monoclinic TaNi₃ by rev-vdW-DF2 -> atomic volume 12.2 Å³ per atom [lab value: TaNi3 (Pmmn): volume = 12.22 Å³/atom (diffraction)]
YTaF₈ (No. 4) by r²SCAN+rVV10 -> heat of formation -3.87 eV atom⁻¹
Tm₄RhIn (No. 216) by r2SCAN -> bulk modulus K 71 GPa
In3Te4 (R-3m), neutral In vacancy, site 3a at 0 0 0, In-rich by r²SCAN+rVV10 -> ΔEf 1.02 eV
LaCrSe3 (Pnma) by r2SCAN -> La 5d orbital occupancy per atom 1.8, La 4f orbital occupancy per atom 0.2, normalized first moment of the occupied La 4f projected density of states about the VBM -2.27 eV, Cr 3d orbital occupancy per atom 4.7, normalized first moment of the occupied Cr 3d projected density of states about the VBM -2.63 eV, Se 4p orbital occupancy per atom 4.6
KPuCl₅ (No. 15) by r²SCAN+U -> normalized first moment of the occupied Cl 3p projected density of states about the VBM -1.43 eV
La₆CoI₁₀ (No. 2) by r²SCAN+rVV10 -> EFG tensor eigenvalue Vzz for Co 11.8 ×10²¹ V/m², EFG asymmetry parameter η at the Co site 0.12, Co quadrupolar coupling magnitude 119 MHz, highest nuclear quadrupole resonance frequency of cobalt 25.6 MHz
Sr₃Zn₂Al₃ (No. 63) by r2SCAN -> theoretical bandgap energy 0.00 eV
Co₂Pd₆Cu (No. 69) by r2SCAN -> second-order elastic constant C11 223 GPa, second-order elastic constant C12 156 GPa, second-order elastic constant C13 149 GPa, second-order elastic constant C22 201 GPa, second-order elastic constant C23 156 GPa, second-order elastic constant C33 225 GPa
CdPa₄O₁₀ (No. 87) by r2SCAN -> Fermi-level density of states g(EF) in the presence of SOC 0.47 per eV per atom
Rb₂Sn₂S₃ (No. 199), (211) facet by r²SCAN+rVV10 (remark: may be polar) -> specific surface energy 0.36 J/m2
V3C2As (P63/mmc) by r2SCAN -> lightness in the CIE L*a*b* color space 76, CIELAB a* 9, b* (CIELAB color) 6, C*ab 10
Pd₃V₂S₈ (No. 164) by r²SCAN + SOC (remark: The undoped crystal's own electrons and holes change the coefficient by 10 μV/K or more up to 10¹⁹ per cm³ at 900 K, and the second set's often at heavier doping and lower temperature too. Those values hang on the gap, and on giving electrons and holes the same relaxation time. r2SCAN usually makes a gap too narrow. HSE06 gives these bands a gap of 1.71 eV) -> relaxation-time-normalized electrical conductivity of the undoped crystal parallel to the a axis at 600 K 0.00046 ×10¹⁸ per Ω m s, relaxation-time-normalized electrical conductivity of the undoped crystal parallel to the a axis at 900 K 0.020 ×10¹⁸ per Ω m s, undoped conductivity σ along lattice vector c divided by scattering time τ at 600 K 0.0011 ×10¹⁸ per Ω m s, undoped conductivity σ along lattice vector c divided by scattering time τ at 900 K 0.047 ×10¹⁸ per Ω m s
AgCr2Se4 (Fd-3m), at 300 K by r2SCAN -> phonon frequency below which 50% of the heat is carried 33 cm⁻¹, phonon frequency below which 90% of the heat is carried 103 cm⁻¹
Ba3Pt2As4 (C2/m) by HSE06 -> theoretical bandgap energy 0.00 eV
WC-type ZrSe (P-6m2), (10-10) surface, ending in Zr over Se and, on the other side, ending in Se over Zr by r2SCAN -> surface energy γ̄ (mean of top and bottom surfaces) 1.49 J/m2, azimuthally averaged mean surface stress (tensile > 0) 1.8 N/m
Rb₂KCoH₆ (No. 225), Cs atom occupying a Rb lattice site, 1 in 8 by r2SCAN -> ΔE_sub 0.11 eV
MnPtAuZn (No. 99) by r2SCAN -> Fermi-level density of states g(EF) in the presence of SOC 0.27 per eV per atom
Y7Rh2S2 (Imm2) by r2SCAN -> yttrium 4d density of states at the Fermi energy per eV per yttrium atom 0.68, rhodium 4d density of states at the Fermi energy per eV per rhodium atom 0.21, sulfur 3p density of states at the Fermi energy per eV per sulfur atom 0.028
K₃AsSe₃ (No. 198) by r²SCAN+rVV10 -> average K vibrational frequency ωav 111 cm⁻¹, average As vibrational frequency ωav 164 cm⁻¹, average Se vibrational frequency ωav 112 cm⁻¹
TaWS4 (Amm2) by r²SCAN+rVV10 -> spectral reflectance R(λ) at 450 nm 33 %, spectral reflectance R(λ) at 550 nm 30 %, spectral reflectance R(λ) at 633 nm 26 %, spectral reflectance R(λ) at 650 nm 25 %
Y₂SnSe (No. 166) by PBEsol -> heat of formation -1.31 eV atom⁻¹
SrIn(BO₃)₂ (No. 148) by r2SCAN -> second-order elastic constant C15 -12.3 GPa
Y₅Ni₂Bi (No. 140), (001) facet, Bi-terminated, with 2 Y beneath by r2SCAN -> E_vac − EF 4.50 eV
amorphous 80.4HfO₂–13.8TiO₂–5.8La₂O₃ (mol%) by r²SCAN with HSE06's shift (remark: a learned potential made the glass) -> theoretical Tauc gap 4.374 eV, refractive index n at λ = 633 nm 2.128
Mg₃IrCu₂ (No. 164) by r2SCAN -> Bader partial charge averaged over Mg sites 1.58 e, Bader partial charge averaged over Ir sites -2.56 e, Bader partial charge averaged over Cu sites -1.09 e
TaNiSi2 (Cmcm) by PBEsol (remark: doubtful: it relaxed to a cell whose proportions differ from the given one's by over 8%) -> heat of formation -0.39 eV atom⁻¹
TlPaCl5 (C2/c) by r²SCAN+rVV10 -> ΔE_hull 59 meV atom⁻¹, E_coh per atom 4.20 eV atom⁻¹, theoretical density 4.79 g/cm^3, ΔEf with SOC -1.916 eV atom⁻¹
K₂MnPt₉Si₅ (No. 5) by PBEsol -> heat of formation -0.55 eV atom⁻¹
Ga3AsTeSe2 (Cm), at 300 K by r²SCAN+rVV10 -> median heat-carrier MFP 52 nm, median vg (heat carriers) 1.8 km s⁻¹, median relaxation time of heat-carrying phonons 27 ps
Y₃Ag₂Ga₄ (No. 12) by r2SCAN -> resistivity–mean free path product along the worst axis 32.4 ×10⁻¹⁶ Ω m²
InGaP₂(112) [zincblende (110)]/BeTe(110) interface by r²SCAN+rVV10 -> ideal work of separation 1.52 J/m2, smallest cross-interface atomic separation 2.13 Å, interface dipole potential 0.0233 eV